[DFT-HSE06] CsAc(SeO4)2 (P-3): calculated E_g (direct) = 5.99 eV, calculated SOC-corrected band gap = 5.93 eV, calculated smallest direct gap including spin–orbit coupling (SOC) = 5.93 eV
[r²SCAN+rVV10] Zn2SiTe4 (P-42m): calculated E_g (direct) = 0.08 eV, calculated SOC-corrected band gap = 0.00 eV
[DFT-HSE06] Ag2HgSiTe4 (I-42m): calculated E_g (direct) = 0.68 eV, calculated SOC-corrected band gap = 0.44 eV, calculated smallest direct gap including spin–orbit coupling (SOC) = 0.44 eV
[DFT-HSE06] Ba2WO3F4 (Cc): calculated E_g (direct) = 5.32 eV, calculated SOC-corrected band gap = 5.22 eV, calculated smallest direct gap including spin–orbit coupling (SOC) = 5.22 eV
[DFT-HSE06] 2H-WTe2: calculated E_g (direct) = 1.47 eV, volumetric mass density = 8.93 g/cc [experimental value: WTe2 (orthorhombic, Pmn21): density 9.43 g/cm³ (298 K)]
[DFT-HSE06] V3SeCl7 (P3m1): calculated E_g (direct) = 2.15 eV, calculated SOC-corrected band gap = 2.13 eV
[r²SCAN+rVV10] CsRb5Cl6 (C2/m): calculated E_g (direct) = 5.49 eV
[DFT-HSE06] Tl3Er3PaS8 (R-3m) (remark: 4f levels left out): calculated E_g (direct) = 1.84 eV
[DFT-HSE06] Mg2PuN3 (Pnma): calculated E_g (direct) = 2.53 eV
[DFT-HSE06] Lu(SeO3)F (P2_1/m): calculated E_g (direct) = 5.53 eV, calculated SOC-corrected band gap = 5.40 eV
[DFT-HSE06] ZnTe (Pmmn): calculated E_g (direct) = 2.27 eV, calculated SOC-corrected band gap = 1.94 eV, calculated smallest direct gap including spin–orbit coupling (SOC) = 2.04 eV [experimental value: ZnTe (F-43m): band gap 2.26 eV, band gap 2.26 eV (bulk)]
[r²SCAN+U] NaNpO4 (Cmmm): calculated E_g (direct) = 1.45 eV
[DFT-HSE06] C10H12BrNO3 (P21): calculated E_g (direct) = 4.39 eV, calculated SOC-corrected band gap = 4.37 eV
[DFT-HSE06] Gd2TiO5 (P2_1/c): calculated E_g (direct) = 5.73 eV, volumetric mass density = 6.35 g/cc, E_hull (compound itself excluded from the hull) = 44 meV/atom
[DFT-HSE06] RbAgYBr6 (C2): calculated E_g (direct) = 1.26 eV
[DFT-HSE06] LaMgGeF (P4/nmm): calculated E_g (direct) = 0.41 eV, calculated SOC-corrected band gap = 0.32 eV, calculated smallest direct gap including spin–orbit coupling (SOC) = 0.32 eV